Computed values

RPBE run on 1T-zirconium disulphide (remark: it relaxed far from the starting structure) finished: static dielectric constant = 32.8; vs experiment: static permittivity 34.5 (CdI2 type, in the basal plane, 298 K, from oscillator fit to reflectance, infrared reflectance)
r²SCAN+rVV10 run on anti-Ruddlesden-Popper Ba4Sb2O (I4/mmm), 121Sb Mössbauer spectrum finished: isomer shift against InSb (Sb) = 1.29 mm/s, quadrupole coupling (Sb) = 2.15 mm/s, field gradient Vzz (Sb) = -4.91 ×10²¹ V/m², field gradient's asymmetry (Sb) = 0.00
r²SCAN run on FeTi4S8 (C2/m) finished: density = 3.57 g/cm³, energy above competing phases = -4 meV/atom, cohesive energy = 5.04 eV/atom, states at Fermi level = 0.44 per eV per atom
r²SCAN run on Na3AsS3 (trisodium trithioarsenite) (P213) finished: field gradient Vzz (As) = -18.1 ×10²¹ V/m², field gradient's asymmetry (As) = 0.00, quadrupole coupling size (As) = 136 MHz, highest NQR line (As) = 68.0 MHz, field gradient Vzz (S) = 16.2 ×10²¹ V/m², field gradient's asymmetry (S) = 0.08
r²SCAN run on VSiP (C2/m) finished: states at the Fermi level = 0.19 per eV per atom
r²SCAN+rVV10 run on amorphous tin-germanium-tellurium (12 at.% Sn, 25 at.% Ge and 63 at.% Te) (remark: a learned potential made the glass) finished: harmonic heat capacity (500 K) = 0.219 J/(g K), harmonic heat capacity (600 K) = 0.220 J/(g K)
r²SCAN run on ScFeAl (Amm2) finished: resistivity times mean free path along worst axis = 40.8 ×10⁻¹⁶ Ω m², spin polarisation of current = 25 %
rev-vdW-DF2 run on ordered Hf0.2Ti0.8N (Immm), uniaxial strain ε = -0.5% along [010] finished: density of states within about 0.2 eV of the Fermi level = 0.417 states/eV per atom
r²SCAN run on Zr5Mn4Ir (P4/mmm) finished: electrons per atom (filled shells, Zr 4d) = 3.3, band centre from the Fermi level (filled shells, Zr 4d) = -1.76 eV, electrons per atom (filled shells, Mn 3d) = 5.6, band centre from the Fermi level (filled shells, Mn 3d) = -2.41 eV, electrons per atom (filled shells, Ir 5d) = 8.0, band centre from the Fermi level (filled shells, Ir 5d) = -3.44 eV
r²SCAN with HSE06 band edges run on ZnGaON (Pca21), substitutional C impurity at the O site (C_O) finished: emission width at 300 K (electron capture at charge +1) = 0.41 eV
r²SCAN shifted to the HSE06 gap run on Na4Ag2BiAs (Amm2) finished: refractive index at 589 nm (along a) = 3.53, refractive index at 589 nm (along b) = 3.56, refractive index at 589 nm (along c) = 5.21
r²SCAN with HSE06 band edges run on Ca2(C2O4)Cl2·2H2O (C2/m), Ca vacancy (remark: further charges may be stable) finished: transition level above valence band (0/-2) = 2.84 eV, transition level below conduction band (0/-2) = 2.41 eV
r²SCAN+U run on ZnMnIn2F6 (Fm-3m) finished: magnetic moment = 0.00 μB per atom
HSE run on CuP3O9 (P212121) finished: theoretical band gap = 2.31 eV
r²SCAN run on ErWC2 (Pnma) finished: states at the Fermi level per eV per atom of its element (Er 5d) = 0.27, states at the Fermi level per eV per atom of its element (W 5d) = 0.48, states at the Fermi level per eV per atom of its element (C 2p) = 0.16
HSE run on Ba2BiOsO6 (R-3) finished: theoretical least direct gap = 2.38 eV
r²SCAN+rVV10 shifted to the HSE06 gap run on Tl3YPu2Te6 (C2/m) finished: theoretical onset above band gap = 0.31 eV, onset of direct absorption at 10 per μm = 2.66 eV, direct absorption at 589 nm = 5.3 per μm, efficiency of an ideal solar cell 0.5 μm thick by direct absorption = 24.0 %
r²SCAN+rVV10 and r²SCAN run on antifluorite disodium telluride finished: electron Frohlich coupling = 1.26, electron polaron binding = 30 meV, electron polaron mass = 0.30 m_e, hole Frohlich coupling = 3.58, hole polaron binding = 89 meV, hole polaron mass = 4.8 m_e
rMS-RPBEl run on Sc8Co6GaGe (I4/mmm) finished: magnetic moment = 0.17 μB per atom
r²SCAN run on Y2HfIr4Ga3 (P-4m2) finished: field gradient Vzz (Y) = 0.84 ×10²¹ V/m², field gradient's asymmetry (Hf) = 0.00
r²SCAN+rVV10 run on MgPSe2S (C2/m), calculated at 600 K finished: median free path (heat carriers) = 30 nm, median speed (heat carriers) = 2.8 km/s, median lifetime (heat carriers) = 9.5 ps
r²SCAN shifted to the HSE06 gap run on Sr3LaZnRuO8 (Amm2) finished: refractive index at long wavelengths = 2.17, electronic permittivity = 4.71, refractive index at 589 nm = 2.29, birefringence at long wavelengths = 0.034, birefringence at 589 nm = 0.050, onset of direct absorption at 1 per μm = 2.67 eV
HSE06 with spin-orbit coupling run on tetragonal palladium monoxide (P42/mmc) finished: theoretical band gap = 0.85 eV; vs experiment: optical gap 0.6 eV (298 K, diffuse reflectance)
HSE06 with spin–orbit coupling run on inverse perovskite Sr3PbO, holes finished: Seebeck coefficient at 600 K (doping 1e+18 per cm³) = 53 μV/K, Seebeck coefficient at 600 K (doping 1e+19 per cm³) = 105 μV/K, Seebeck coefficient at 600 K (doping 1e+20 per cm³) = 71 μV/K
HSE run on LiMnO2 (lithium manganese dioxide) (I-42d) finished: formation energy = -1.84 eV per atom; vs experiment: LiMnO2 (Pmmn): formation enthalpy -839.4 kJ/mol (powder, 300 K)
r²SCAN run on Mn6Sc2O9 (P-31m) finished: volume = 11.3 Å³ per atom
r²SCAN+rVV10 with HSE06 band edges run on Ag2CdSiTeSe3 (Cm), substitutional In impurity at the Cd site (In_Cd), under the most favorable growth conditions for the defect (remark: further charges may be stable) finished: formation energy with Fermi level at valence band top (charge +1) = -0.16 eV, formation energy with Fermi level at valence band top (charge 0) = 0.94 eV, formation energy with Fermi level at valence band top (charge -1) = 2.04 eV
HSE run on CdPtGeO5 (C2/c), O monovacancy (V_O), Wyckoff position 8f (0.11, 0.21, 0.62) (remark: further charges may be stable) finished: transition level above valence band (0/-1) = 1.55 eV, transition level below conduction band (0/-1) = 0.81 eV, transition level above valence band (-1/-2) = 2.35 eV, transition level below conduction band (-1/-2) = 0.01 eV
PET-MAD-S 1.6 (machine-learned potential) run on NaIrS2 (P-3m1) (remark: without LO-TO splitting) finished: highest zone-center phonon = 335 cm⁻¹
GGA-PBEsol run on Sr2MgAg (P4/mmm), (110) surface, 5.5 Å film (remark: doubtful) finished: density of states within about 0.2 eV of the Fermi level = 1.064 states/eV per atom
r²SCAN run on Zr2Pt2Bi (P4/mbm) finished: unscreened plasma energy of free electrons = 4.33 eV, least unscreened plasma energy over polarisations = 3.69 eV, lowest plasmon = 15.28 eV, plasmonic quality −ε1/ε2 at 633 nm = 0.06, sunlight absorbed by an opaque piece = 37 %, daylight through a 10 nm film = 20 %
HSE run on Ba5Ce4ZrO15 (C2/m) finished: volume = 16.5 Å³ per atom